Calculated properties

chalcopyrite zinc silicon diphosphide, (100) plane strained biaxially by -1%; PBEsol on HSE06 bands with spin–orbit coupling (remark: doubtful); orientation-averaged mobility of holes at 300 K 462.1 cm²/(V s); average μh in the strain plane at 300 K 475.2 cm²/(V s); hole drift mobility perpendicular to the plane of strain (T = 300 K) 435.9 cm²/(V s); vs expt.: unstrained ZnSiP2 (I-42d): hole mobility = 25 cm²/(V s) (295 K)